DFT results

## CrN2 (P63/mmc)
DFT-r2SCAN results
electronic permittivity by r2SCAN: 24.14

## Cd2SrP2 (P-3m1)
DFT-r2SCAN results
electronic permittivity by r2SCAN: 9.64

## rock salt SrO (Fm-3m)
DFT-r2SCAN results
electronic permittivity by r2SCAN: 3.52
lab value: electronic permittivity = 3.45 (rock-salt)

## NaRb2SbSe2S2 (Fmm2)
DFT-r2SCAN results
electronic permittivity by r2SCAN: 4.16

## Nb6Cd3O11 (P-3m1)
DFT-r2SCAN results
electronic permittivity by r2SCAN: 9.08

## YSiHBrF3 (P2/m)
DFT-r2SCAN results
electronic permittivity by r2SCAN: 2.81

## Mg3Ca4H14 (P-62m)
DFT-r2SCAN results
electronic permittivity by r2SCAN: 4.02

## GaAg2BSe4 (I-4)
DFT-r2SCAN results
electronic permittivity by r2SCAN: 7.96

## AlLa3Se6 (Cmc21)
DFT-r2SCAN results
electronic permittivity by r2SCAN: 6.25

## KTlBr4 (Pnma)
DFT-r2SCAN results
electronic permittivity by r2SCAN: 3.27

## rock-salt ScN (Fm-3m)
DFT-r2SCAN results
electronic permittivity by r2SCAN: 10.24
lab value: ScN (Fm-3m): electronic permittivity = 8.3 (film, spectroscopic ellipsometry)

## clinopyroxene ZnSiO3 (C2/c)
DFT-r2SCAN results
electronic permittivity by r2SCAN: 3.05

## VInO4 (Cmmm)
DFT-r2SCAN results
electronic permittivity by r2SCAN: 7.57

## Ga2GeTe (I-42d)
DFT-r2SCAN results
electronic permittivity by r2SCAN: 13.82

## WTeS (Pnnm)
DFT-r2SCAN results
electronic permittivity by r2SCAN: 13.03